Calculations on delafossite CuGaO₂ in R3̄m, no. 166 with PET-OMAD-S (machine-learned potential) yield a mean linear thermal expansion coefficient at 300 K of 7.197 10⁻⁶/K, a mean Grüneisen parameter at 300 K of 1.115, a heat capacity at constant pressure at 300 K of 78.60 J/(mol K) and an entropy at 298.15 K of 86.48 J/(mol K). When it is measured, the standard entropy is 83.3 J/(mol K) (298 K). With PET-OMAD-S (machine-learned potential), we obtain for B₄NP₃ in Cm, no. 8 a mean linear thermal expansion coefficient at 300 K of 3.893 10⁻⁶/K, a mean Grüneisen parameter at 300 K of 0.937, a heat capacity at constant pressure at 300 K of 115.04 J/(mol K) and an entropy at 298.15 K of 78.744 J/(mol K). With PET-OMAD-S (machine-learned potential), we obtain for KI in Fm-3m (at 4 GPa) a mean linear thermal expansion coefficient at 300 K of 20.11 10⁻⁶/K, a mean Grüneisen parameter at 300 K of 1.596, a heat capacity at constant pressure at 300 K of 50.04 J/(mol K) and an entropy at 298.15 K of 93.14 J/(mol K). Experimentally, KI (Fm-3m) at ambient pressure has a linear thermal expansion coefficient of 42.6 10⁻⁶/K (313 K), a Grüneisen parameter of 1.47 (283 K), a heat capacity of 52.9 J/(mol K) (298 K) and a standard entropy of 106.4 J/(mol K) (298 K). Calculations on ordered Sr₀.₅Ca₀.₅O in P4/mmm, no. 123 with DFT-LDA yield a mean linear thermal expansion coefficient at 300 K of 12.96 10⁻⁶/K, a mean Grüneisen parameter at 300 K of 1.820, a heat capacity at constant pressure at 300 K of 44.52 J/(mol K) and an entropy at 298.15 K of 48.52 J/(mol K). Calculations on B2 YZn in Pm3̄m, no. 221 with DFT (PBEsol) yield a mean linear thermal expansion coefficient at 300 K of 12.11 10⁻⁶/K, a mean Grüneisen parameter at 300 K of 1.257, a heat capacity at constant pressure at 300 K of 50.62 J/(mol K) and an entropy at 298.15 K of 83.98 J/(mol K). Calculations on rock-salt NaCl in Fm-3m with PET-OMAD-S (machine-learned potential) yield a mean linear thermal expansion coefficient at 300 K of 36.87 10⁻⁶/K, a mean Grüneisen parameter at 300 K of 1.542, a heat capacity at constant pressure at 300 K of 50.32 J/(mol K) and an entropy at 298.15 K of 72.28 J/(mol K). In the lab, it shows a linear thermal expansion coefficient of 40.4 10⁻⁶/K (rock salt, 313 K), a Grüneisen parameter of 1.55, a heat capacity of 51.4 J/(mol K) (298 K) and a standard entropy of 72.5 J/(mol K) (halite, 298 K). With DFT-LDA, we obtain for rock-salt BaTe a mean linear thermal expansion coefficient at 300 K of 13.48 10⁻⁶/K, a mean Grüneisen parameter at 300 K of 1.431, a heat capacity at constant pressure at 300 K of 50.02 J/(mol K) and an entropy at 298.15 K of 98.26 J/(mol K). Measurements on it find a standard entropy of 99.6 J/(mol K) (298 K). With DFT-LDA, we obtain for NaCl-type SSr a mean linear thermal expansion coefficient at 300 K of 12.21 10⁻⁶/K, a mean Grüneisen parameter at 300 K of 1.414, a heat capacity at constant pressure at 300 K of 47.82 J/(mol K) and an entropy at 298.15 K of 66.20 J/(mol K). Experimentally, it has a linear thermal expansion coefficient of 14 10⁻⁶/K (rock salt, 298 K), a heat capacity of 48.6 J/(mol K) (cubic) and a standard entropy of 68.2 J/(mol K) (cubic, 298 K). With PET-OMAD-S (machine-learned potential), we obtain for ordered AlSb₀.₅As₀.₅ in P4̄m2, no. 115 a mean linear thermal expansion coefficient at 300 K of 3.494 10⁻⁶/K, a mean Grüneisen parameter at 300 K of 0.418, a heat capacity at constant pressure at 300 K of 45.06 J/(mol K) and an entropy at 298.15 K of 61.16 J/(mol K). Calculations on B2 ZrRu in Pm-3m with DFT (PBEsol) yield a mean linear thermal expansion coefficient at 300 K of 6.414 10⁻⁶/K, a mean Grüneisen parameter at 300 K of 1.644, a heat capacity at constant pressure at 300 K of 47.92 J/(mol K) and an entropy at 298.15 K of 63.34 J/(mol K). With PET-OMAD-S (machine-learned potential), we obtain for M-NbO₄Y a mean linear thermal expansion coefficient at 300 K of 8.940 10⁻⁶/K, a mean Grüneisen parameter at 300 K of 1.508, a heat capacity at constant pressure at 300 K of 116.40 J/(mol K) and an entropy at 298.15 K of 113.88 J/(mol K). With PET-OMAD-S (machine-learned potential), we obtain for zinc-blende CdS in F4̄3m, no. 216 a mean linear thermal expansion coefficient at 300 K of 3.547 10⁻⁶/K, a mean Grüneisen parameter at 300 K of 0.413, a heat capacity at constant pressure at 300 K of 46.42 J/(mol K) and an entropy at 298.15 K of 72.94 J/(mol K). Experiment gives CdS (P63mc) a Grüneisen parameter of 0.61 (298 K) and a heat capacity of 47.6 J/(mol K) (300 K). Experiment gives CdS (hexagonal, P63mc) a standard entropy of 68 J/(mol K). Experiment gives CdS (wurtzite, P63mc) a linear thermal expansion coefficient of 4 10⁻⁶/K. With DFT (PBEsol), we obtain for B2 AlRu (at 6 GPa) a mean linear thermal expansion coefficient at 300 K of 6.924 10⁻⁶/K, a mean Grüneisen parameter at 300 K of 1.769, a heat capacity at constant pressure at 300 K of 45.22 J/(mol K) and an entropy at 298.15 K of 48.82 J/(mol K). Calculations on ordered CdTe₀.₇₅S₀.₂₅ in P4̄3m, no. 215 with DFT (PBEsol) yield a mean linear thermal expansion coefficient at 300 K of 5.012 10⁻⁶/K, a mean Grüneisen parameter at 300 K of 0.543, a heat capacity at constant pressure at 300 K of 48.32 J/(mol K) and an entropy at 298.15 K of 89.80 J/(mol K). With DFT (PBEsol), we obtain for bcc Ta a mean linear thermal expansion coefficient at 300 K of 6.786 10⁻⁶/K, a mean Grüneisen parameter at 300 K of 1.809, a heat capacity at constant pressure at 300 K of 25.44 J/(mol K) and an entropy at 298.15 K of 41.20 J/(mol K). In the lab, it shows a linear thermal expansion coefficient of 6.5 10⁻⁶/K (300 K, experiment column), a Grüneisen parameter of 1.7 (bcc), a heat capacity of 25.7 J/(mol K) (bcc, 293 K) and a standard entropy of 9.9 cal/(mol K) (298 K). With PET-OMAD-S (machine-learned potential), we obtain for rock-salt SbSc (at 1.5 GPa) a mean linear thermal expansion coefficient at 300 K of 10.70 10⁻⁶/K, a mean Grüneisen parameter at 300 K of 1.504, a heat capacity at constant pressure at 300 K of 47.98 J/(mol K) and an entropy at 298.15 K of 70.00 J/(mol K). With PET-OMAD-S (machine-learned potential), we obtain for HfTa3B8 in P6/mmm a mean linear thermal expansion coefficient at 300 K of 6.543 10⁻⁶/K, a mean Grüneisen parameter at 300 K of 1.692, a heat capacity at constant pressure at 300 K of 202.0 J/(mol K) and an entropy at 298.15 K of 188.6 J/(mol K). With PET-OMAD-S (machine-learned potential), we obtain for PtSc in R3̄m, no. 166 a mean linear thermal expansion coefficient at 300 K of 14.83 10⁻⁶/K, a mean Grüneisen parameter at 300 K of 2.666, a heat capacity at constant pressure at 300 K of 49.42 J/(mol K) and an entropy at 298.15 K of 85.90 J/(mol K). With DFT (PBEsol), we obtain for rock-salt LaTe a mean linear thermal expansion coefficient at 300 K of 10.98 10⁻⁶/K, a mean Grüneisen parameter at 300 K of 1.624, a heat capacity at constant pressure at 300 K of 50.50 J/(mol K) and an entropy at 298.15 K of 90.80 J/(mol K). Measurements on it find a linear thermal expansion coefficient of 18 10⁻⁶/K (293 to 573 K, X-ray). Calculations on rock-salt IRb with PET-OMAD-S (machine-learned potential) yield a mean linear thermal expansion coefficient at 300 K of 43.65 10⁻⁶/K, a mean Grüneisen parameter at 300 K of 1.664, a heat capacity at constant pressure at 300 K of 52.82 J/(mol K) and an entropy at 298.15 K of 120.52 J/(mol K). As measured, it has a linear thermal expansion coefficient of 39.2 10⁻⁶/K (283 K), a Grüneisen parameter of 1.51 (NaCl structure, 298 K, thermal expansion data), a heat capacity of 53.18 J/(mol K) (298 K) and a standard entropy of 118 J/(mol K) (cubic, 298 K). Calculations on rock-salt ClCs with PET-OMAD-S (machine-learned potential) yield a mean linear thermal expansion coefficient at 300 K of 44.44 10⁻⁶/K, a mean Grüneisen parameter at 300 K of 1.903, a heat capacity at constant pressure at 300 K of 52.98 J/(mol K) and an entropy at 298.15 K of 105.62 J/(mol K). When ClCs (Pm-3m) is measured, the linear thermal expansion coefficient is 46.3 10⁻⁶/K (293 K), the Grüneisen parameter is 2.04 and the standard entropy is 101.17 J/(mol K) (298 K). When ClCs (bcc, Pm-3m) is measured, the heat capacity is 52.5 J/(mol K) (298 K). With DFT (PBEsol), we obtain for rock-salt SrSe in Fm-3m a mean linear thermal expansion coefficient at 300 K of 14.46 10⁻⁶/K, a mean Grüneisen parameter at 300 K of 1.460, a heat capacity at constant pressure at 300 K of 49.42 J/(mol K) and an entropy at 298.15 K of 81.42 J/(mol K). With PET-OMAD-S (machine-learned potential), we obtain for cubic BSb a mean linear thermal expansion coefficient at 300 K of 4.754 10⁻⁶/K, a mean Grüneisen parameter at 300 K of 0.806, a heat capacity at constant pressure at 300 K of 37.80 J/(mol K) and an entropy at 298.15 K of 43.58 J/(mol K). Calculations on K₂Te in Fm3̄m, no. 225 with PET-OMAD-S (machine-learned potential) yield a mean linear thermal expansion coefficient at 300 K of 23.76 10⁻⁶/K, a mean Grüneisen parameter at 300 K of 1.034, a heat capacity at constant pressure at 300 K of 75.27 J/(mol K) and an entropy at 298.15 K of 145.47 J/(mol K). With PET-OMAD-S (machine-learned potential), we obtain for C₄HfNb₃ in Pm3̄m, no. 221 a mean linear thermal expansion coefficient at 300 K of 6.521 10⁻⁶/K, a mean Grüneisen parameter at 300 K of 1.875, a heat capacity at constant pressure at 300 K of 151.52 J/(mol K) and an entropy at 298.15 K of 153.12 J/(mol K). With DFT (PBEsol), we obtain for Mo a mean linear thermal expansion coefficient at 300 K of 5.025 10⁻⁶/K, a heat capacity at constant pressure at 300 K of 23.79 J/(mol K) and an entropy at 298.15 K of 28.82 J/(mol K). Measurements on Mo (Im-3m) find a linear thermal expansion coefficient of 5 10⁻⁶/K (polycrystal, 298 to 373 K, dilatometry), a heat capacity of 24.1 J/(mol K) (solid) and a standard entropy of 28.66 J/(mol K) (298 K). Calculations on TiNbH4 in P4/mmm with DFT (PBE) yield a mean linear thermal expansion coefficient at 300 K of 5.207 10⁻⁶/K, a mean Grüneisen parameter at 300 K of 1.174, a heat capacity at constant pressure at 300 K of 58.380 J/(mol K) and an entropy at 298.15 K of 63.12 J/(mol K). With PET-OMAD-S (machine-learned potential), we obtain for cubic BP a mean linear thermal expansion coefficient at 300 K of 2.840 10⁻⁶/K, a mean Grüneisen parameter at 300 K of 0.626, a heat capacity at constant pressure at 300 K of 30.26 J/(mol K) and an entropy at 298.15 K of 21.36 J/(mol K). In the lab, BP (F-43m) shows a linear thermal expansion coefficient of 2.9 10⁻⁶/K (300 K), a heat capacity of 31.34 J/(mol K) (300 K, handbook value) and a standard entropy of 6.4 cal/(mol K) (cubic, 298 K). With DFT (PBEsol), we obtain for L12 Pd₃Sn in Pm3̄m, no. 221 (remark: doubtful: differences from other cells or methods may come from unequal k-meshes, smearings or other settings) a mean linear thermal expansion coefficient at 300 K of 12.05 10⁻⁶/K, a mean Grüneisen parameter at 300 K of 2.558, a heat capacity at constant pressure at 300 K of 98.80 J/(mol K) and an entropy at 298.15 K of 151.36 J/(mol K). Measurements on it find a linear thermal expansion coefficient of 12.8 10⁻⁶/K (293 K). Calculations on B₆ScZr₂ in R3̄m, no. 166 with DFT (PBEsol) yield a mean linear thermal expansion coefficient at 300 K of 4.874 10⁻⁶/K, a mean Grüneisen parameter at 300 K of 1.287, a heat capacity at constant pressure at 300 K of 144.90 J/(mol K) and an entropy at 298.15 K of 102.42 J/(mol K). With PET-OMAD-S (machine-learned potential), we obtain for AlB2-type B₂Nb a mean linear thermal expansion coefficient at 300 K of 8.259 10⁻⁶/K, a mean Grüneisen parameter at 300 K of 2.049, a heat capacity at constant pressure at 300 K of 50.67 J/(mol K) and an entropy at 298.15 K of 40.68 J/(mol K). Experimentally, it has a linear thermal expansion coefficient of 8 10⁻⁶/K, a heat capacity of 48 J/(mol K) (hexagonal) and a standard entropy of 39 J/(mol K) (298 K). With DFT-LDA, we obtain for ordered Sc₀.₂₅Al₀.₇₅N in Pm3̄m, no. 221 a mean linear thermal expansion coefficient at 300 K of 8.281 10⁻⁶/K, a mean Grüneisen parameter at 300 K of 1.966, a heat capacity at constant pressure at 300 K of 35.44 J/(mol K) and an entropy at 298.15 K of 25.78 J/(mol K).